## CoAl2 (Fm-3m, #225)
EAM (force field) results
softest optical mode frequency at q = 0 (negative if unstable): 237.8 cm⁻¹

## NaTlOsF6 (P312, #149)
r2SCAN meta-GGA results
principal EFG component V_zz at the Na site: 0.77 ×10²¹ V/m²
EFG asymmetry parameter η at the Na site: 0.04
magnitude of the Na quadrupole coupling constant: 1.93 MHz
highest zero-field quadrupole resonance frequency of the Na nuclei: 0.967 MHz
principal EFG component V_zz at the Tl site: -4.60 ×10²¹ V/m²
EFG asymmetry parameter η at the Tl site: 0.02

## CaScAlSiO6 (C2)
r2SCAN shifted to the HSE06 gap results
static index of refraction (electronic only): 1.73
electronic part of the relative permittivity (ε_el): 2.98
RI at 589 nm: 1.74
long-wavelength birefringence: 0.015
optical birefringence at 589 nm: 0.014
Abbe number V_d: 60

## Ti6Co7Ga16 (I4/mmm)
r2SCAN meta-GGA results
average net Bader charge per Ti atom: 1.26 e
average net Bader charge per Co atom: -0.65 e
average net Bader charge per Ga atom: -0.19 e

## Cs2RbHgH5 (I4/mcm)
r2SCAN meta-GGA results
E above hull: 15 meV per atom
cohesive energy E_c: 1.79 eV/atom
theoretical density: 4.28 g cm⁻³
formation energy E_f calculated with spin–orbit coupling (SOC): -0.222 eV/atom

## beta-gallium sesquioxide (C2/m, #12), K_{i} center
HSE06 hybrid DFT results
(0/1+) CTL above the VBM: 4.18 eV
donor ionization energy (0/1+): 0.03 eV

## BaCa4Si3 (P4/mmm, #123)
r2SCAN meta-GGA results
CIE L*: 69
CIELAB red-green coordinate a*: 0.00
CIE b*: -6
chroma in the CIE L*a*b* colour space: 6

## SrCd2P2 (P-3m1)
GW (G₀W₀@r2SCAN) results
calculated bandgap: 1.50 eV
measured: band gap = 1.29 eV (a direct gap, at 298 K, by photoluminescence, on a powder)

## Sr16Rh8Ta7AsO48 (I4/m)
r2SCANh results
calculated band gap with SOC: 1.89 eV
theoretical density: 7.31 g cm⁻³
energy relative to the most stable decomposition products: 24 meV per atom

## Zr4Nb4BiSb3 (Amm2, #38)
r2SCAN meta-GGA results
Bi–neighbour distance averaged over the 9 closest atoms: 2.966 angstrom

## BaCoSiO6 (P312)
HSE06 hybrid DFT results
remark: not the ground state
enthalpy of formation: -1.69 eV/atom

## Y2PdAl6 (P-3m1)
r2SCAN meta-GGA results
first-neighbor distance r(Pd–Al): 2.56 angstrom
first-neighbor distance r(Y–Al): 3.09 angstrom

## LiYbAlCl6 (P-31c, #163)
r2SCAN meta-GGA results
m_n* parallel to the (001) plane: 1.3 m_0
electron effective mass along [001]: 1.1 m_0

## In2TeSe (P4mm)
r2SCAN+rVV10 results
DOS at the Fermi level (SOC included): 0.38 per eV per atom

## C25H30Cl2FeN6O8 (P1)
r2SCAN+rVV10 results
enthalpy of formation: -0.11 eV/atom

## BaRh3Si2 (Imma, #74)
r2SCAN meta-GGA results
elastic constant C44: 84.4 GPa
elastic constant C55: 73.3 GPa
elastic constant C66: 63.9 GPa